Simulation summary

delafossite CuScO2 [R-3m, #166], uniaxial strain ε = -1.6% along [1-100]; r2SCAN+D3(BJ)-ATM (remark: without LO-TO splitting); highest-frequency Γ mode without LO–TO splitting 709 cm⁻¹
triclinic GaHgCl4 [P-1, #2]; PET-MAD-S 1.6+D3(BJ) (machine-learned potential) (remark: without LO-TO splitting); highest-frequency Γ mode without LO–TO splitting 387 cm⁻¹
tetragonal Ba4GeP [P4/mmm, #123]; r2SCAN (remark: without LO-TO splitting); highest-frequency Γ mode without LO–TO splitting 183 cm⁻¹
cubic Al2PdPt [Fm-3m, #225]; AM05 (remark: without LO-TO splitting); highest-frequency Γ mode without LO–TO splitting 298 cm⁻¹
hexagonal Ti2S [P6_3/mmc, #194]; HSE12 (remark: without LO-TO splitting); highest-frequency Γ mode without LO–TO splitting 378 cm⁻¹
rhombohedral AlGa4N2As3 [R3m, #160], (0001)-plane biaxial strain: -0.5%; PET-OMat-S (machine-learned potential) (remark: without LO-TO splitting); highest-frequency Γ mode without LO–TO splitting 660 cm⁻¹
orthorhombic carbon diselenide [Cmce, #64], at 4.5 GPa; PBEsol+D3(BJ) (remark: without LO-TO splitting); highest-frequency Γ mode without LO–TO splitting 1216 cm⁻¹
monoclinic IrCuSrO5 [C2/c, #15]; r2SCAN (remark: has imaginary modes; without LO-TO splitting); highest-frequency Γ mode without LO–TO splitting 759 cm⁻¹
tetragonal Ag8Mo [I4/mmm, #139]; SevenNet-l3i5 (machine-learned potential) (remark: without LO-TO splitting); highest-frequency Γ mode without LO–TO splitting 140 cm⁻¹
tetragonal manganese dicyanamide [P4_2/mnm, #136]; r2SCAN (remark: without LO-TO splitting); highest-frequency Γ mode without LO–TO splitting 2327 cm⁻¹
rhombohedral GePTe3 [R-3, #148], (0001)-plane biaxial strain: -1.5%; vdW-DF3-opt2 (remark: without LO-TO splitting); highest-frequency Γ mode without LO–TO splitting 286 cm⁻¹
monoclinic Nb5W [C2/m, #12], keeping the WMo5 lattice; PET-OMat-S (machine-learned potential) (remark: without LO-TO splitting); highest-frequency Γ mode without LO–TO splitting 276 cm⁻¹
Ca2YMoO6 [C2/m]; r2SCAN+U (remark: has imaginary modes; without LO-TO splitting); highest-frequency Γ mode without LO–TO splitting 776 cm⁻¹
tetragonal YLiTe2 [P4/mmm, #123]; PET-MAD-S 1.6 (machine-learned potential) (remark: without LO-TO splitting); highest-frequency Γ mode without LO–TO splitting 215 cm⁻¹
cubic BiZnCu [F-43m, #216], keeping the CuSnBi lattice; PBEsol (remark: without LO-TO splitting); highest-frequency Γ mode without LO–TO splitting 97 cm⁻¹
tetragonal RuBi2O6 [P4_2/mnm, #136]; r2SCAN (remark: without LO-TO splitting); highest-frequency Γ mode without LO–TO splitting 623 cm⁻¹
tetragonal WBaS4 [I4_1/amd, #141]; HSE06 (remark: without LO-TO splitting); highest-frequency Γ mode without LO–TO splitting 503 cm⁻¹
tetragonal Ni3Pt4Cr [I4/mmm, #139]; PET-OMat-S (machine-learned potential) (remark: without LO-TO splitting); highest-frequency Γ mode without LO–TO splitting 260 cm⁻¹
orthorhombic Ga2NSb [Pmc2_1, #26], uniaxial strain ε = +2.4% along [100]; PET-OMat-S (machine-learned potential) (remark: without LO-TO splitting); highest-frequency Γ mode without LO–TO splitting 509 cm⁻¹
orthorhombic ordered Ba0.75Ca0.25S [Cmmm, #65]; r2SCAN+rVV10 (remark: without LO-TO splitting); highest-frequency Γ mode without LO–TO splitting 257 cm⁻¹
MgNb2O5 [Cmcm], on the lattice of MgTi2O5; r2SCAN (remark: without LO-TO splitting); highest-frequency Γ mode without LO–TO splitting 937 cm⁻¹
BaSrMgTeO6 [F-43m]; r2SCAN (remark: without LO-TO splitting); highest-frequency Γ mode without LO–TO splitting 753 cm⁻¹
tetragonal Al5RuTaTi [P4/mmm, #123]; PBEsol (remark: without LO-TO splitting); highest-frequency Γ mode without LO–TO splitting 356 cm⁻¹
Mg2HgZn2Se5 [I-4m2]; PBEsol (remark: without LO-TO splitting); highest-frequency Γ mode without LO–TO splitting 328 cm⁻¹
orthorhombic TiNbTa2N4 [Pmm2, #25]; PET-OMat-S (machine-learned potential) (remark: without LO-TO splitting); highest-frequency Γ mode without LO–TO splitting 631 cm⁻¹
tetragonal HgCd2STe2 [I-4m2, #119]; r2SCAN (remark: without LO-TO splitting); highest-frequency Γ mode without LO–TO splitting 227 cm⁻¹
tetragonal ZrTiGe [P4/nmm, #129]; PBEsol (remark: without LO-TO splitting); highest-frequency Γ mode without LO–TO splitting 265 cm⁻¹
HgPSeS2 [C2/m], on the lattice of ZnPSeS2; PET-OMAD-S+D3(BJ) (machine-learned potential) (remark: without LO-TO splitting); highest-frequency Γ mode without LO–TO splitting 579 cm⁻¹
xenotime-type gadolinium arsenate, +2.25% shear deformation between [110] and [001]; r2SCAN (remark: without LO-TO splitting); highest-frequency Γ mode without LO–TO splitting 877 cm⁻¹ [measured: unstrained GdAsO4 (I41/amd): highest zone-centre phonon = 887 cm⁻¹ (polarised Raman)]
orthorhombic Ni2Al3 [Immm, #71]; HSE06 (remark: doubtful: it relaxed to a cell whose proportions differ from the given one's by over 8%; without LO-TO splitting); highest-frequency Γ mode without LO–TO splitting 375 cm⁻¹
tetragonal Al3Mn2Ir [P4/mmm, #123]; SevenNet-0 (machine-learned potential) (remark: without LO-TO splitting); highest-frequency Γ mode without LO–TO splitting 308 cm⁻¹
rhombohedral Mg6SeTe5 [R3, #146], (10-10)-plane biaxial strain: +2%; PET-OMat-S (machine-learned potential) (remark: without LO-TO splitting); highest-frequency Γ mode without LO–TO splitting 259 cm⁻¹